Simulation summary

formula	space group	system	expt.	method	remark	top zone-centre optical mode [cm⁻¹]
NiCu3	Pmmm	-	-	HSE	without LO-TO splitting	257
Sc4C2SbP	P-6m2	-	-	HSE	without LO-TO splitting	558
Fe₂CoIr₆	#162	under biaxial strain of +4.5% in the (0001) plane	-	r²SCAN	without LO-TO splitting	286
carbon dioxide	#62	-	CO2 (alpha-CO2 (cubic), Pa-3): highest zone-centre phonon 2344 cm⁻¹ (film, 65 K, infrared transmission spectroscopy)	r²SCAN+D3(BJ)	without LO-TO splitting	2417
cubic K₂LiAlF₆	#225	-	-	r²SCAN	without LO-TO splitting	572
CdInSbTe	#160	-	-	GGA-PBEsol	without LO-TO splitting	178
K2NaInCl6	P21/c	-	-	r²SCAN+rVV10	without LO-TO splitting	285
ordered CdSi₀.₅Ge₀.₅P₀.₅As₁.₅	#1	cell parameters taken from Zn₂SiGePAs₃	-	PET-OMat-S (machine-learned potential)	without LO-TO splitting	484
YNiAs	#194	-	-	GGA-PBEsol	without LO-TO splitting	282
TaPtGa	F-43m	-	-	r²SCAN	without LO-TO splitting	201
LaPdMgGa₂	#22	-	-	r²SCAN	without LO-TO splitting	272
Mg₄CuTl	#97	-	-	HSE	without LO-TO splitting	232
Au₂CuPS₄	#82	-	-	PET-OMAD-S (machine-learned potential)	without LO-TO splitting	440
RbAu(SO4)2	P-1	-	-	r²SCAN	without LO-TO splitting	1303
AgCoRhF₆	#149	-	-	r²SCAN+U	without LO-TO splitting	501
Pb₃SnSeTe₃	#123	under biaxial strain of +1% in the (001) plane	-	LDA	without LO-TO splitting	123
InAlBP₃	#156	cell parameters taken from InAlBAs₃	-	r²SCAN	without LO-TO splitting	648
FeRh₂In	#123	pressurized to 6 GPa	-	GGA-PBEsol	without LO-TO splitting	238
B2 MnPd	-	under biaxial strain of -2% in the (110) plane	-	PET-OMat-S (machine-learned potential)	not the ground state; without LO-TO splitting	222
BaSnN₂	#122	-	-	r²SCAN	without LO-TO splitting	679
Ga2Al5P4Sb3	R3m	+3% biaxial strain in the (11-20) plane	-	GGA-PBEsol	without LO-TO splitting	415
Al4AsSbBi2	P2/m	at 2 GPa	-	PET-MAD-S 1.6 (machine-learned potential)	without LO-TO splitting	276
MgZn2SeO6	C2/c	-	-	r²SCAN	without LO-TO splitting	734
NiAg₂Cu₄	#160	-	-	MACE-MPA-0 (machine-learned potential)	without LO-TO splitting	239
NiAl₂	#225	cell parameters taken from NiSi₂	-	GGA-PBEsol	without LO-TO splitting	391
GdWO4Br	P-1	-	-	r²SCAN	without LO-TO splitting	988
ordered CaZr₀.₅Ti₀.₅O₃	#14	-	-	r²SCAN	without LO-TO splitting	789
Ag2InGaTe4	I-4	at 2 GPa	-	HSE	without LO-TO splitting	210
LaZn₂Al₂	#123	-	-	MACE-MPA-0 (machine-learned potential)	without LO-TO splitting	244
cubic antiperovskite Sr₃PbO	-	(110) biaxial strain, ε∥ = +2%, ε⊥ = 0	-	vdW-DF2	without LO-TO splitting	214
ZrCu₂Ni₂Ga	#44	under biaxial strain of +0.5% in the (001) plane	-	GGA-PBEsol	without LO-TO splitting	372
La₄Sc₃AlO₁₂	#14	-	-	r²SCAN	without LO-TO splitting	713